Simulation summary

| Formula | Space group | Case | Method | Remark | Result | lab value |
|---|---|---|---|---|---|---|
| Y2ScGaN4 | R-3m | - | HSE06 | - | calculated energy band gap 1.6 eV | - |
| LaYBr2 | P-3m1 | - | r2SCAN+rVV10 | - | volumetric mass density 6.13 g/cm3; signed distance to the hull of all other phases (positive above) 137 meV per atom; cohesive energy per atom 4.30 eV per atom; DOS at the Fermi level 0.33 per eV per atom | - |
| Cs2GeCl4 | Fmm2 | - | DD-r2SCANH with spin-orbit coupling | - | difference between the lowest direct and fundamental band gaps (E_dir − Eg) in DD-r2SCANH 0.03 eV | - |
| cesium triborate | P41212 | - | r2SCAN | - | net magnetization 0.0 μ_B/atom | - |
| lithium lanthanum orthosilicate | Pna21 | - | HSE06 | - | calculated Eg^dir 6.43 eV | - |
| KScSe2 | R-3m | - | r2SCAN, of the electrons alone, at long wavelengths | - | birefringence magnitude 0.443; refractive index n 2.412 | - |
| zinc molybdate | P2/c | - | r2SCAN, of the electrons alone, at long wavelengths | - | refractive index n 2.337; birefringence magnitude 0.237 | - |
| Th2PaPd5 | Amm2 | - | r2SCAN | - | volumetric mass density 11.93 g/cm3; cohesive energy per atom 5.62 eV per atom; DOS at the Fermi level 0.773 per eV per atom | - |
| Na3Sn2Bi | P4/mmm | - | r2SCAN+rVV10 | - | lowest principal plasma energy 3.09 eV; solar absorption efficiency of a flat surface 23 %; plasmonic FOM (−Re ε/Im ε) at 633 nm 6.10; optical reflectance for 633 nm light 67 %; reflectance difference between polarizations at 633 nm 85 points | - |
| bismuth copper oxytelluride | P4/nmm | - | r2SCAN | - | average volume per atom 20 Å³/atom | - |
| Re11Pd2Al7 | P4/mmm | - | PBE | - | ΔEf -0.3 eV per atom | - |
| CaAg2(CN)4 | P2/m | - | r2SCAN, of the electrons alone, at long wavelengths | - | refractive index n 1.753; birefringence magnitude 0.135 | - |
| RuRh | P-3m1 | - | optB88-vdW | - | DOS near EF (about ±0.2 eV) 1.080 states/eV per atom; average vF 4.376 10⁵ m/s | - |
| CsAgS | Cmcm | - | PBE | - | volumetric mass density 3.48 g/cm3; signed distance to the hull of all other phases (positive above) -40 meV per atom; cohesive energy per atom 2.84 eV per atom | - |
| GeSiO4 | P21/c | (010) surface, 6.6 Å film | PBEsol | doubtful: it includes the strain energy of another functional's geometry | surface energy σ 1.1 J/m2 | - |
| ZnBe2WN4 | Pc | - | r2SCAN | - | net magnetization 0.0 μ_B/atom | - |
| NbWSi4 | Cmmm | - | r2SCAN | - | DOS near EF (about ±0.2 eV) 0.239 states/eV per atom; G_VRH 173.5 GPa; Hill-averaged Young's modulus 406.4 GPa; intraband plasma frequency ωp (isotropic average) 4.304 eV; ρ × λ (directional average) 17.63 10⁻¹⁶ Ω m²; Poisson's ratio νH in the Hill approximation 0.171 | - |
| ZrIrSi | Pnma | - | r2SCAN | - | elastic shear modulus 119.9 GPa; Young's modulus (Y) 303 GPa | - |
| Al5ZnO8 | F-43m | - | PBEsol | - | average volume per atom 10 Å³/atom | - |
| wurtzite zinc oxide | P63mc | (10-10) slab, 11.4 Å film | PBE | - | calculated energy band gap 0.9 eV | bulk ZnO (wurtzite, P63mc): band gap 3.2 eV |
| AlBAs2 | R3m | at 5 GPa | PBEsol | - | average volume per atom 17 Å³/atom | - |
| SrMgSnS4 | I-4 | - | r2SCAN | - | calculated energy band gap 3.0 eV | - |
| PbCdO3 | R-3 | - | r2SCAN+rVV10 | - | net magnetization 0.0 μ_B/atom | - |
| Pt | Fm-3m | +2.4% biaxial strain in the (001) plane | MACE-MPA-0 (machine-learned potential) | - | average volume per atom 16 Å³/atom | unstrained Pt (Fm-3m): volume 15.09 Å³/atom (diffraction) |